Computed values

With HSE06, we obtain for a neutral Cd monovacancy in Na6CdGe2 [C2/m] (vs. pure elements, 36 atoms/cell) (remark: doubtful: it includes the strain energy of another functional's geometry) an energy of formation of 1.38 eV.

With HSE06, we obtain for Y2CuScTe5 [Cmc2_1] a calculated VBM–CBM gap of 0.53 eV.

Calculations on Ba2La2CoW2O12 [R-3m] with r2SCAN+U yield a magnetization of 0.14 T. In experiments on Ba2La2CoW2O12 (R-3), the saturation moment per atom is 0.1105 μB (powder, 1.8 K, DC magnetisation).

Calculations on Hf6NbZn5 [Immm] with r2SCAN yield an imaginary dielectric function ε2 (interband only) at 0.5 eV of 57, an imaginary dielectric function ε2 (interband only) at 0.75 eV of 27, an imaginary dielectric function ε2 (interband only) at 1 eV of 24, an imaginary dielectric function ε2 (interband only) at 1.25 eV of 27, an imaginary dielectric function ε2 (interband only) at 1.5 eV of 29 and an imaginary dielectric function ε2 (interband only) at 2 eV of 23.

With r2SCAN+rVV10, we obtain for Mg2SeBr2 [R-3m] a me* (DOS) of 1.2 mₑ, a CB effective density of states at room temperature of 3.4e+19 per cm³, an energy difference between the first and second conduction bands of 1.58 eV, a hole effective mass mh* of 1.2 mₑ, a valence-band density-of-states effective mass of 3.7 mₑ and a VB effective density of states at room temperature of 1.8e+20 per cm³.

With r2SCAN, we obtain for BaLaPt2As2 [P-3m1] a platinum 5d occupation number per atom of 9.1, an occupied Pt 5d band center relative to the Fermi level of -3.05 eV, an arsenic 4s occupation number per atom of 1.6, an occupied As 4s band center relative to the Fermi level of -11.06 eV, an arsenic 4p occupation number per atom of 4.0 and an occupied As 4p band center relative to the Fermi level of -3.05 eV.

Calculations on Sc2SbSe [R-3m] with LDA yield a calculated VBM–CBM gap of 0.00 eV.

Calculations on Ba2Pd4GeBi3 [P-4m2] with r2SCAN+rVV10 yield a magnitude of CQ(Ge) of 44.2 MHz and a highest NQR transition frequency for Ge of 7.37 MHz.

With r2SCAN, we obtain for wurtzite CdTe [P63mc] a Frohlich mass (hole) of 0.59 mₑ and an electron effective mass in the Fröhlich model of 0.096 mₑ.

With r2SCAN, we obtain for Ti4MoSe4 [I4/m] a width of the photon-energy interval showing hyperbolic behaviour of 0.00 eV, a CIELAB chroma C*ab of 8, a L* value of 77, an a* of -1, a CIE 1976 colour parameter b* of 8 and a minimum plasma energy over polarizations of 2.33 eV.

Calculations on the c-BN(001)–RuAl interface with r2SCAN with HSE06 band edges (remark: this method failed its lab check) yield a ΦBn of 2.76 eV and a ΦBp of 3.02 eV.

Calculations on Sc5Se4S [I4/m] with r2SCAN yield a formation energy per atom of -1.87 eV per atom.

With B1WC, we obtain for germanium carbide [P4_2/mnm] a calculated smallest direct gap of 3.256 eV.

Calculations on MgGa2 [P6/mmm] with r2SCAN yield a calculated VBM–CBM gap of 0.00 eV.

With r2SCAN+rVV10, we obtain for ordered Hg0.5Cd0.5S2 [P2_1/c] a modulus of rigidity of 18 GPa and a Young's modulus of 50 GPa.

Calculations on HfNiSi4 [R-3m] (constrained to the TiNiSi4 lattice) with WC (remark: doubtful: the average over energy may be far from the value at the Fermi level itself, and can even change the other way) yield an electronic density of states near the Fermi level (within about 0.2 eV) of 0.300 states/eV per atom.

With r2SCAN, we obtain for Ca2Ni4RuGe3 [P-4m2] a dNN(Ni–Ge) of 2.37 Å, a dNN(Ni–Ru) of 2.40 Å and a dNN(Ca–Ni) of 3.07 Å.

Calculations on perovskite CsCaH3 [Pm-3m] with r2SCAN yield a per-axis rms displacement of Cs atoms from equilibrium at 298 K of 0.132 Å, a per-axis rms displacement of Ca atoms from equilibrium at 298 K of 0.106 Å and a per-axis rms displacement of H atoms from equilibrium at 298 K of 0.186 Å.

With r2SCAN+U, we obtain for In3UCl7 [Cm] a magnetization of 0.066 T.

Calculations on C12H24Br8Fe2N24Zn [P-3] with r2SCAN+rVV10 yield an energy above the hull (EAH) of 289 meV/atom, a cohesive energy (E_coh) of 4.12 eV per atom and a density ρ of 2.32 g/cm³.

Calculations on LiAsTeO6 [P-31c] with r2SCAN yield an in-plane (ab) hole effective mass of 10 mₑ and a hole effective mass along c of 2.3 mₑ.

With r2SCAN, we obtain for Rb2EuF4 [I4/mmm] a dNN(Eu–F) of 2.35 Å and a dNN(Rb–F) of 2.66 Å.

With HSE06, we obtain for Sr5SiSb2 [Pnma] a calculated VBM–CBM gap of 0.93 eV.

With r2SCAN, we obtain for Zr3Rh2PdIn2Al [Amm2] a dNN(Pd–Al) of 2.51 Å, a dNN(Rh–Al) of 2.67 Å, a dNN(Pd–In) of 2.72 Å and a dNN(Zr–Rh) of 2.72 Å.

Calculations on C18H11IN2O [P-1] with r2SCAN+rVV10 yield a me* (DOS) of 7.7 mₑ, a CB effective density of states at room temperature of 5.4e+20 per cm³, an energy difference between the first and second conduction bands of 0.11 eV, a hole effective mass mh* of 5.2 mₑ, a valence-band density-of-states effective mass of 5.5 mₑ and a VB effective density of states at room temperature of 3.2e+20 per cm³.

With r2SCAN+U, we obtain for the (100) surface of Sr2MnSn2O8 [C2/m] a H2O adsorption energy at a metal or metalloid cation site of -1.15 eV, a NH3 adsorption energy at a metal or metalloid cation site of -0.86 eV and a cation-site adsorption energy of H2O relative to that of NH3 of -0.28 eV.

Calculations on CsEuAt3 [Cmcm] with r2SCAN+rVV10 yield a dNN(Eu–At) of 3.29 Å and a dNN(Cs–At) of 3.91 Å.

With r2SCAN, we obtain for YMg3Rh4 [P4/mmm] a bulk elastic modulus of 123 GPa.

With r2SCAN+U+rVV10 and HSE06, we obtain for dittmarite-type NH4NiPO4·H2O a frequency of the strongest IR mode of 2924 cm-1, an integrated molar absorption coefficient of the strongest IR band of 1910 km/mol, a total IR intensity of 12401 km/mol and a highest LO frequency of the IR-active modes of 3584 cm-1.

With r2SCAN+rVV10, we obtain for K6CoSe4 [P63mc] an electron band mass of 3.30 mₑ.

With HSE06 + spin-orbit coupling, we obtain for orthorhombic copper monosulfide [Cmcm] a thermoelectric power of the undoped crystal parallel to the a axis at room temperature of 5 uV/K, a thermoelectric power of the undoped crystal parallel to the a axis at 600 K of 10 uV/K, a thermoelectric power of the undoped crystal parallel to the a axis at 900 K of 16 uV/K, an intrinsic b-axis thermopower at room temperature of 5 uV/K, an intrinsic b-axis thermopower at 600 K of 10 uV/K and an intrinsic b-axis thermopower at 900 K of 16 uV/K.

Calculations on La on Zr's site next to Y on Hf's site in HfZrO4 [Pc] (an ordered alloy) with r2SCAN yield an ε(0/-2) − Ev of 0.28 eV.